Computed values

When cubic Bi2Zr2O7 [#227] is calculated with DFT-r2SCAN, the calculated minimum vertical gap between the valence and conduction bands is 3.31 eV and the calculated SOC-corrected band gap is 2.76 eV. Experimentally, Bi2Zr2O7 (defect fluorite, Fm-3m) has a band gap of 2.27 eV (powder, UV-Vis-NIR diffuse reflectance).
When Sc2TiO5 [Cmcm] is calculated with DFT-r2SCAN, the calculated minimum vertical gap between the valence and conduction bands is 3.73 eV.
We ran DFT-HSE06 on monoclinic Cs3Ho2TmSe6 [#12] (remark: 4f levels left out) and found that its calculated minimum vertical gap between the valence and conduction bands is 3.06 eV.
We ran DFT-HSE06 on BaPdF4 [I4/mcm] and found that its calculated minimum vertical gap between the valence and conduction bands is 3.79 eV and its calculated SOC-corrected band gap is 3.73 eV.
We ran DFT-HSE06 on monoclinic Li2Pb3HfS6 [#12] and found that its calculated minimum vertical gap between the valence and conduction bands is 2.22 eV, its calculated SOC-corrected band gap is 1.63 eV and its calculated lowest direct energy gap with spin–orbit effects is 1.85 eV.
We ran DFT-HSE06 on monoclinic LaSbOSe2 [#11] and found that its calculated minimum vertical gap between the valence and conduction bands is 0.16 eV and its calculated SOC-corrected band gap is 0.14 eV. In the lab, LaSbOSe2 (P4/nmm) shows a band gap of 1.0 eV (powder, diffuse reflectance).
We ran DFT-HSE06 on SrMgSnSe4 [Fdd2] and found that its calculated minimum vertical gap between the valence and conduction bands is 2.87 eV.
We ran DFT-r2SCAN on monoclinic K3DyHo2O6 [#12] (remark: 4f levels left out) and found that its calculated minimum vertical gap between the valence and conduction bands is 4.65 eV.
We ran r2SCAN+rVV10 on triclinic C11H9F3N2O3 [#2] and found that its calculated minimum vertical gap between the valence and conduction bands is 2.71 eV.
When half-Heusler HoNiSb is calculated with DFT-r2SCAN (remark: 4f levels left out), the calculated minimum vertical gap between the valence and conduction bands is 1.32 eV, the calculated SOC-corrected band gap is 0.38 eV and the calculated lowest direct energy gap with spin–orbit effects is 1.24 eV. Measurements on HoNiSb (F-43m) find a band gap of 0.15 eV (thermal activation gap).
When rhombohedral As2SeS2 [#166] is calculated with HSE06+D3, the calculated minimum vertical gap between the valence and conduction bands is 1.21 eV, the density is 4.84 g cm⁻³ and the signed distance to the hull of all other phases (positive above) is 110 meV per atom.
When Mg4Nb2O9 [P-3c1] is calculated with DFT-HSE06, the calculated minimum vertical gap between the valence and conduction bands is 5.27 eV.
When C20H14Te2 [C2/c] is calculated with DFT-HSE06, the calculated minimum vertical gap between the valence and conduction bands is 3.27 eV, the calculated SOC-corrected band gap is 3.23 eV and the calculated lowest direct energy gap with spin–orbit effects is 3.23 eV.
When monoclinic RbTlAgF6 [#5] is calculated with DFT-HSE06, the calculated minimum vertical gap between the valence and conduction bands is 3.13 eV and the calculated SOC-corrected band gap is 3.09 eV.
When RbK2Np3S8 [Cm] is calculated with DFT-HSE06, the calculated minimum vertical gap between the valence and conduction bands is 1.44 eV.
We ran DFT-HSE06 on RbBiO3 [R-3] and found that its calculated minimum vertical gap between the valence and conduction bands is 2.82 eV, its calculated SOC-corrected band gap is 2.69 eV, its density is 6.21 g cm⁻³ and its signed distance to the hull of all other phases (positive above) is -17 meV per atom.
When monoclinic VCrAl [#12] is calculated with DFT-HSE06, the calculated minimum vertical gap between the valence and conduction bands is 0.78 eV.
When 36H-SiC is calculated with DFT-HSE06, the calculated minimum vertical gap between the valence and conduction bands is 3.93 eV. Experiment gives SiC (cubic, F-43m) a smallest direct gap of 6.0 eV (300 K).
When RbCaErBr6 [P-31c] is calculated with DFT-HSE06 (remark: 4f levels left out), the calculated minimum vertical gap between the valence and conduction bands is 6.01 eV.
We ran DFT-HSE06 on alpha-PtI4 and found that its calculated minimum vertical gap between the valence and conduction bands is 1.37 eV, its calculated SOC-corrected band gap is 1.10 eV and its calculated lowest direct energy gap with spin–orbit effects is 1.10 eV.
We ran DFT-HSE06 on tetragonal LiCuBeSiO4 [#82] and found that its calculated minimum vertical gap between the valence and conduction bands is 4.06 eV.
We ran DFT-r2SCAN on tetragonal MgBeSn2As4 [#82] and found that its calculated minimum vertical gap between the valence and conduction bands is 0.89 eV.
We ran LAK on monoclinic LiSrBO3 [#14] and found that its calculated minimum vertical gap between the valence and conduction bands is 5.25 eV.
When orthorhombic Rb3Bi5Cu2S10 [#58] is calculated with DFT-HSE06, the calculated minimum vertical gap between the valence and conduction bands is 1.53 eV, the calculated SOC-corrected band gap is 1.08 eV and the calculated lowest direct energy gap with spin–orbit effects is 1.08 eV.